DFT results

Compound, Symmetry, Functional, Result, lab value
Ag12Al17, I-43m, G₀W₀@r²SCAN, hot-electron lifetime at 2 eV (G0W0) 11.5 fs; mean free path for inelastic scattering of 2 eV electrons at the G0W0 level 5.8 nm; mean free path for inelastic scattering of 5 eV electrons at the G0W0 level 1.5 nm; τ_h at 2 eV (G₀W₀) 10.7 fs; inelastic mean free path (IMFP) of 2 eV holes from G₀W₀ 6.8 nm, -
K2BaCu(NO2)6, Fmmm, r²SCAN, V/N 14.4 Å3/atom, volume = 14.61 Å³/atom (diffraction)